- rock-salt CaSe: DFT-PBEsol average linear thermal expansion coefficient at 300 K 14.68 ×10⁻⁶ K⁻¹, heat-capacity-weighted average of the mode Grüneisen parameters at 300 K 1.470, Cp (300 K) 48.48 J/(mol K), 298.15 K entropy 69.62 J/(mol K) [expt.: heat capacity 48.1 J/(mol K) (B1, 298.15 K), standard entropy 69.1 J/(mol K) (298 K)]
- epsilon-ZrH<sub>2</sub>: DFT-PBEsol average linear thermal expansion coefficient at 300 K 5.485 ×10⁻⁶ K⁻¹, heat-capacity-weighted average of the mode Grüneisen parameters at 300 K 1.246, Cp (300 K) 29.658 J/(mol K), 298.15 K entropy 33.54 J/(mol K) [expt.: linear thermal expansion coefficient 9.3 10⁻⁶/K (polycrystal, 297 to 573 K, X-ray diffraction), heat capacity 31 J/(mol K) (single crystal, 298 K), standard entropy 35 J/(mol K) (single crystal, 298 K)]
- BaSrW2O8 (space group I-4): DFT-r2SCAN average linear thermal expansion coefficient at 300 K 11.91 ×10⁻⁶ K⁻¹, heat-capacity-weighted average of the mode Grüneisen parameters at 300 K 1.193, Cp (300 K) 233.6 J/(mol K), 298.15 K entropy 293.9 J/(mol K)
- fcc Au: DFT (LDA) average linear thermal expansion coefficient at 300 K 13.45 ×10⁻⁶ K⁻¹, heat-capacity-weighted average of the mode Grüneisen parameters at 300 K 3.196, Cp (300 K) 25.62 J/(mol K), 298.15 K entropy 47.05 J/(mol K) [expt.: linear thermal expansion coefficient 13.8 10⁻⁶/K, Grüneisen parameter 2.9 (298 K, from compiled expansion), heat capacity 25.6 J/(mol K) (fcc), standard entropy 47.4 J/(mol K) (fcc, 298.15 K)]
- Cd<sub>2</sub>CaSb<sub>2</sub> (space group C2/m, No. 12): PET-OMAD-S (machine-learned potential) average linear thermal expansion coefficient at 300 K 18.96 ×10⁻⁶ K⁻¹, heat-capacity-weighted average of the mode Grüneisen parameters at 300 K 1.685, Cp (300 K) 125.20 J/(mol K), 298.15 K entropy 229.45 J/(mol K)
- Pt (space group Fm-3m, No. 225): DFT-r2SCAN average linear thermal expansion coefficient at 300 K 9.150 ×10⁻⁶ K⁻¹, heat-capacity-weighted average of the mode Grüneisen parameters at 300 K 2.741, Cp (300 K) 25.91 J/(mol K), 298.15 K entropy 41.93 J/(mol K) [expt.: linear thermal expansion coefficient 9 10⁻⁶/K (fcc, 293 K), Grüneisen parameter 2.54 (fcc, 298 K, from expansion, compressibility and heat capacity), heat capacity 25.9 J/(mol K) (298.15 K, evaluated compilation), standard entropy 41.84 J/(mol K) (298 K)]
- AlLa<sub>3</sub>O (space group Pm-3m, No. 221): PET-OMAD-S (machine-learned potential) average linear thermal expansion coefficient at 300 K 16.24 ×10⁻⁶ K⁻¹, heat-capacity-weighted average of the mode Grüneisen parameters at 300 K 1.945, Cp (300 K) 121.95 J/(mol K), 298.15 K entropy 223.75 J/(mol K)
- ZrSiS (space group P4/nmm, No. 129): PET-OMAD-S (machine-learned potential) average linear thermal expansion coefficient at 300 K 7.287 ×10⁻⁶ K⁻¹, heat-capacity-weighted average of the mode Grüneisen parameters at 300 K 1.293, Cp (300 K) 66.48 J/(mol K), 298.15 K entropy 70.23 J/(mol K)
- Ca<sub>3</sub>BaSe<sub>4</sub> (space group Pm-3m, No. 221): PET-OMAD-S (machine-learned potential) average linear thermal expansion coefficient at 300 K 13.63 ×10⁻⁶ K⁻¹, heat-capacity-weighted average of the mode Grüneisen parameters at 300 K 1.379, Cp (300 K) 196.48 J/(mol K), 298.15 K entropy 321.84 J/(mol K)
- CsCl-type AgSc: PET-OMAD-S (machine-learned potential) average linear thermal expansion coefficient at 300 K 15.49 ×10⁻⁶ K⁻¹, heat-capacity-weighted average of the mode Grüneisen parameters at 300 K 1.925, Cp (300 K) 49.32 J/(mol K), 298.15 K entropy 80.12 J/(mol K)
- MgO<sub>2</sub> (space group Pa-3, No. 205): DFT-PBEsol average linear thermal expansion coefficient at 300 K 8.610 ×10⁻⁶ K⁻¹, heat-capacity-weighted average of the mode Grüneisen parameters at 300 K 1.133, Cp (300 K) 54.42 J/(mol K), 298.15 K entropy 42.72 J/(mol K)
- trigonal BaSi<sub>2</sub> (space group P-3m1, No. 164): DFT-PBEsol average linear thermal expansion coefficient at 300 K 10.38 ×10⁻⁶ K⁻¹, heat-capacity-weighted average of the mode Grüneisen parameters at 300 K 1.122, Cp (300 K) 69.57 J/(mol K), 298.15 K entropy 94.44 J/(mol K) [expt.: BaSi2 (Pnma): linear thermal expansion coefficient 8.2 10⁻⁶/K (293 to 923 K)]
- zircon-type LuPO4 (space group I41/amd): PET-OMAD-S (machine-learned potential) average linear thermal expansion coefficient at 300 K -0.374 ×10⁻⁶ K⁻¹, in-plane (⊥ c) coefficient of linear thermal expansion at 300 K 0.709 ×10⁻⁶ K⁻¹, linear thermal expansivity along c at 300 K -2.542 ×10⁻⁶ K⁻¹, heat-capacity-weighted average of the mode Grüneisen parameters at 300 K -0.050, Cp (300 K) 103.92 J/(mol K), 298.15 K entropy 110.94 J/(mol K) [expt.: linear thermal expansion coefficient 6.2 10⁻⁶/K (zircon, 293 to 1273 K, dilatometer), linear thermal expansion coefficient 6 10⁻⁶/K (in the basal plane, 298 to 1273 K, high-temperature powder XRD), linear thermal expansion coefficient 7.2 10⁻⁶/K (along c, 298 to 1273 K, high-temperature powder XRD), heat capacity 99.72 J/(mol K) (298.15 K, fit to adiabatic and drop calorimetry), standard entropy 99.72 J/(mol K) (298.15 K, adiabatic calorimetry)]
- In<sub>2</sub>Ag (space group Fm-3m, No. 225): PET-OMAD-S (machine-learned potential) average linear thermal expansion coefficient at 300 K 25.02 ×10⁻⁶ K⁻¹, heat-capacity-weighted average of the mode Grüneisen parameters at 300 K 2.453, Cp (300 K) 77.46 J/(mol K), 298.15 K entropy 143.16 J/(mol K)
- half-Heusler TiNiGe (space group F-43m): DFT-r2SCAN average linear thermal expansion coefficient at 300 K 7.960 ×10⁻⁶ K⁻¹, heat-capacity-weighted average of the mode Grüneisen parameters at 300 K 1.504, Cp (300 K) 68.34 J/(mol K), 298.15 K entropy 76.17 J/(mol K)
- delta-InNi (space group Pm-3m, No. 221): DFT-PBEsol average linear thermal expansion coefficient at 300 K 17.30 ×10⁻⁶ K⁻¹, heat-capacity-weighted average of the mode Grüneisen parameters at 300 K 2.641, Cp (300 K) 50.76 J/(mol K), 298.15 K entropy 78.04 J/(mol K)
- Al<sub>2</sub>Pd (space group Fm-3m, No. 225): PET-OMAD-S (machine-learned potential) average linear thermal expansion coefficient at 300 K 6.303 ×10⁻⁶ K⁻¹, heat-capacity-weighted average of the mode Grüneisen parameters at 300 K 1.040, Cp (300 K) 68.55 J/(mol K), 298.15 K entropy 83.19 J/(mol K)
- chalcopyrite InCuSe<sub>2</sub> (space group I-42d, No. 122): DFT-r2SCAN average linear thermal expansion coefficient at 300 K 8.180 ×10⁻⁶ K⁻¹, heat-capacity-weighted average of the mode Grüneisen parameters at 300 K 0.929, Cp (300 K) 96.32 J/(mol K), 298.15 K entropy 159.00 J/(mol K) [expt.: linear thermal expansion coefficient 6.6 10⁻⁶/K, standard entropy 158.2 J/(mol K) (298.15 K, adiabatic calorimetry)]
- InP (space group Cmc2<sub>1</sub>, No. 36): PET-OMAD-S (machine-learned potential) average linear thermal expansion coefficient at 300 K 4.559 ×10⁻⁶ K⁻¹, heat-capacity-weighted average of the mode Grüneisen parameters at 300 K 0.588, Cp (300 K) 45.40 J/(mol K), 298.15 K entropy 65.22 J/(mol K) [expt.: InP (F-43m): linear thermal expansion coefficient 4.5 10⁻⁶/K (300 K), Grüneisen parameter 0.6 (high-temperature value, thermal expansion), heat capacity 45.4 J/(mol K) (298 K), standard entropy 59.8 J/(mol K) (298 K)]
- TiPtSi (space group F-43m): DFT-r2SCAN average linear thermal expansion coefficient at 300 K 6.271 ×10⁻⁶ K⁻¹, heat-capacity-weighted average of the mode Grüneisen parameters at 300 K 1.555, Cp (300 K) 67.11 J/(mol K), 298.15 K entropy 77.85 J/(mol K)
- Zr<sub>3</sub>HfH<sub>8</sub> (space group I4/mmm, No. 139): DFT-r2SCAN average linear thermal expansion coefficient at 300 K 5.585 ×10⁻⁶ K⁻¹, heat-capacity-weighted average of the mode Grüneisen parameters at 300 K 1.301, Cp (300 K) 119.57 J/(mol K), 298.15 K entropy 142.0 J/(mol K)
- cubic perovskite BaNbO3 (space group Pm-3m): PET-OMAD-S (machine-learned potential) average linear thermal expansion coefficient at 300 K 7.010 ×10⁻⁶ K⁻¹, heat-capacity-weighted average of the mode Grüneisen parameters at 300 K 1.494, Cp (300 K) 103.40 J/(mol K), 298.15 K entropy 111.85 J/(mol K)
- half-Heusler PtMgSb: DFT-r2SCAN average linear thermal expansion coefficient at 300 K 11.36 ×10⁻⁶ K⁻¹, heat-capacity-weighted average of the mode Grüneisen parameters at 300 K 1.891, Cp (300 K) 73.14 J/(mol K), 298.15 K entropy 108.27 J/(mol K)
- PdHfGe (space group Pnma, No. 62): DFT-r2SCAN average linear thermal expansion coefficient at 300 K 9.323 ×10⁻⁶ K⁻¹, heat-capacity-weighted average of the mode Grüneisen parameters at 300 K 2.025, Cp (300 K) 72.30 J/(mol K), 298.15 K entropy 104.76 J/(mol K)
- NbZrBa<sub>2</sub>O<sub>6</sub> (space group Fm-3m, No. 225): DFT-r2SCAN average linear thermal expansion coefficient at 300 K 6.727 ×10⁻⁶ K⁻¹, heat-capacity-weighted average of the mode Grüneisen parameters at 300 K 1.458, Cp (300 K) 209.6 J/(mol K), 298.15 K entropy 231.8 J/(mol K)
- Y3InN (space group Pm-3m): DFT-r2SCAN average linear thermal expansion coefficient at 300 K 8.667 ×10⁻⁶ K⁻¹, heat-capacity-weighted average of the mode Grüneisen parameters at 300 K 1.388, Cp (300 K) 117.10 J/(mol K), 298.15 K entropy 163.15 J/(mol K)
- Sn<sub>3</sub>CaSe<sub>4</sub> (space group Pm-3m, No. 221): DFT-PBEsol average linear thermal expansion coefficient at 300 K 22.89 ×10⁻⁶ K⁻¹, heat-capacity-weighted average of the mode Grüneisen parameters at 300 K 2.494, Cp (300 K) 204.96 J/(mol K), 298.15 K entropy 358.64 J/(mol K)
- InPO<sub>4</sub> (space group I4<sub>1</sub>/amd, No. 141): DFT-r2SCAN average linear thermal expansion coefficient at 300 K 5.804 ×10⁻⁶ K⁻¹, in-plane (⊥ c) coefficient of linear thermal expansion at 300 K 7.162 ×10⁻⁶ K⁻¹, linear thermal expansivity along c at 300 K 3.090 ×10⁻⁶ K⁻¹, heat-capacity-weighted average of the mode Grüneisen parameters at 300 K 1.056, Cp (300 K) 100.44 J/(mol K), 298.15 K entropy 97.08 J/(mol K)
- AgAlTe2 (space group I-42d): DFT-r2SCAN average linear thermal expansion coefficient at 300 K 7.303 ×10⁻⁶ K⁻¹, heat-capacity-weighted average of the mode Grüneisen parameters at 300 K 0.811, Cp (300 K) 94.92 J/(mol K), 298.15 K entropy 167.16 J/(mol K)
- stannite HgCu<sub>2</sub>SiTe<sub>4</sub> (space group I-42m, No. 121): DFT-r2SCAN average linear thermal expansion coefficient at 300 K 9.953 ×10⁻⁶ K⁻¹, heat-capacity-weighted average of the mode Grüneisen parameters at 300 K 1.142, Cp (300 K) 192.40 J/(mol K), 298.15 K entropy 335.52 J/(mol K)
- CsCl-type ZnY, at 1 GPa: DFT-PBEsol average linear thermal expansion coefficient at 300 K 11.26 ×10⁻⁶ K⁻¹, heat-capacity-weighted average of the mode Grüneisen parameters at 300 K 1.220, Cp (300 K) 50.50 J/(mol K), 298.15 K entropy 83.06 J/(mol K)
- PtPd<sub>2</sub>Te<sub>6</sub> (space group R-3, No. 148): DFT-PBEsol average linear thermal expansion coefficient at 300 K 10.98 ×10⁻⁶ K⁻¹, heat-capacity-weighted average of the mode Grüneisen parameters at 300 K 1.284, Cp (300 K) 223.38 J/(mol K), 298.15 K entropy 371.79 J/(mol K)